Simulation summary

L10 IrMn, point defect V_{Ir}[0], Ir-rich; DFT (r2SCAN); ΔE_f without atomic relaxation 2.64 eV; change in net magnetic moment 0.0 μ_B
rhombohedral Mg2SbS (R-3m); DFT (r2SCAN); partial DOS of Sb 5s states at E_F per eV and Sb atom 0.013; partial DOS of Sb 5p states at E_F per eV and Sb atom 0.84; partial DOS of S 3p states at E_F per eV and S atom 0.010
B20 cobalt monosilicide (P213); r2SCAN, for its lowest face; surface energy γ 2.11 J m⁻²; Φ 4.56 eV [measured: work function 4.87 eV (polycrystal)]
ZB gallium monoarsenide, point defect Sn_{As}, in the growth that favours it most; r2SCAN with HSE06 band edges; formation energy E_f of the defect with charge +1 for a Fermi level at the top of the valence band 1.08 eV; formation energy E_f of the defect with charge 0 for a Fermi level at the top of the valence band 1.08 eV; formation energy E_f of the defect with charge -1 for a Fermi level at the top of the valence band 1.50 eV
Th3P4-type Sm3S4; DFT (r2SCAN); average volume per atom 22 Å3/atom [measured: volume 21.93 Å³/atom (diffraction)]
Ca2NiIrSn4 (Amm2); DFT (r2SCAN); average volume per atom 22 Å3/atom
tetragonal cerium(IV) orthosilicate (I41/amd); DFT (r2SCAN); single-axis rms displacement u_rms (Ce, 298 K) 0.062 Å; single-axis rms displacement u_rms (Si, 298 K) 0.063 Å; single-axis rms displacement u_rms (O, 298 K) 0.086 Å
ordered Hf0.5Zr0.5O2 (Pc), Y_{Zr}-Ta_{Hf} pair, an ordered alloy; DFT (r2SCAN); pairing energy ((Ta_{Hf}–Y_{Zr})[+] from Ta_{Hf}[+] + Y_{Zr}[0], positive if bound) 0.14 eV; pairing energy ((Ta_{Hf}–Y_{Zr})[0] from Ta_{Hf}[+] + Y_{Zr}[-], positive if bound) 0.25 eV; pairing energy ((Ta_{Hf}–Y_{Zr})[-] from Ta_{Hf}[0] + Y_{Zr}[-], positive if bound) 0.13 eV
SiH3I (Pmn21); DFT-LDA; lowest optical phonon frequency at Γ (imaginary shown as negative) 42.06 cm⁻¹
Ta2Fe6B (I4/mmm); DFT (r2SCAN); Ta 5d orbital occupancy per atom 4.1; occupied Ta 5d band center relative to the Fermi level -2.71 eV; Fe 3d orbital occupancy per atom 6.8; occupied Fe 3d band center relative to the Fermi level -2.32 eV; B 2p orbital occupancy per atom 2.8; occupied B 2p band center relative to the Fermi level -4.45 eV
tetragonal ZnSr4O5 (I4), on the lattice of Ca4ZnO5; hybrid DFT (HSE06); nearest-neighbor distance averaged over all atoms 2.196 Å; ⟨d_NN⟩ (Sr site, 6-fold coordination) 2.400 Å
tetragonal GaIn4Ba2Ge3 (P-4m2); DFT (r2SCAN); interband imaginary permittivity ε″ at 3 eV 17; interband imaginary permittivity ε″ at 5 eV 5.4
Be4SeS3 (P-43m); hybrid DFT (HSE06); net magnetic moment μ 0.0 μ_B/atom
monoclinic AlFeLi2O4 (Pc); r2SCAN+U; closest Al–O contact distance 1.76 Å; closest Fe–O contact distance 1.88 Å; closest Li–O contact distance 1.95 Å
tetragonal Rb2Ca2SbBi (P4mm); DFT (PBEsol); formation energy per atom -0.8 eV atom⁻¹
monoclinic Ti2UO6 (C2/m); r2SCAN+U; average net Bader charge per U atom 2.69 e; average net Bader charge per Ti atom 2.39 e; average net Bader charge per O atom -1.25 e